DFT results

| crystal | symmetry | case | functional | result | experimental value |
|---|---|---|---|---|---|
| argutite (germanium oxide) | - | Ir-on-Ge substitution, 1 out of 16 | HISS | calculated gap between filled and empty levels 2.903 eV; net spin moment of the cell 1 μB; largest spin moment on one atom 0.612 μB | - |
| orthorhombic Ag2CdS2Se2Sn | Fmm2, #42 | As-on-S substitution, 1 out of 8 | TPSS | calculated gap between filled and empty levels 0.000 eV | - |
| triclinic ordered VPtS1.5Se2.5 | P1, #1 | Cr-on-vanadium substitution (next to 3 S and 3 Se), 1 out of 4 | r2SCAN+rVV10 | calculated gap between filled and empty levels 0.146 eV | - |
| B20 ruthenium monosilicide | - | Cr-on-Ru substitution, 1 out of 16 | DFT-LDA | calculated gap between filled and empty levels 0.000 eV | - |
| hexagonal BMg2N3Zn | P63/mmc, #194 | As-on-N substitution (5-fold site), 16.7% As doping | HSE | calculated gap between filled and empty levels 0.000 eV | - |
| tetragonal ordered Mg0.5Hg0.5SnAs2 | I-4, #82 | - | BLYP+D3 | calculated gap between filled and empty levels 0.000 eV | - |
| β-tungsten disilicide | - | Ce-on-W substitution, 1 out of 9 | GGA-PBEsol | calculated gap between filled and empty levels 0.000 eV | - |
| trigonal Al2AsGa4Sb5 | P3m1, #156 | Bi-on-Sb substitution (site 3 of 5), 1 out of 20 | DFT-LDA | calculated gap between filled and empty levels 0.000 eV | - |
| orthorhombic silver tricyanomethanide (AgC4N3) | Ima2, #46 | Pt-on-Ag substitution, 1 out of 6 | HSE06+D3(BJ) | calculated gap between filled and empty levels 1.975 eV; net spin moment of the cell 1 μB; largest spin moment on one atom 0.409 μB | - |
| 2H-YCuO2 | P63/mmc | Ti substituting for Y, 1 in 8 | HISS | calculated gap between filled and empty levels 3.812 eV; net spin moment of the cell 1 μB; largest spin moment on one atom 0.817 μB | - |
| monoclinic Al2Ga2In3Sb7 | Cm, #8 | neutral Ga-on-Sb antisite (site 4 of 7), simulation box of 42 atoms | r²SCAN | calculated gap between filled and empty levels 0.000 eV | - |
| cubic perovskite KO3U | - | - | HISS | calculated gap between filled and empty levels 5.071 eV; largest spin moment on one atom 0.873 μB | ordered moment 0.2 μB (for U, low-temperature neutron powder diffraction) |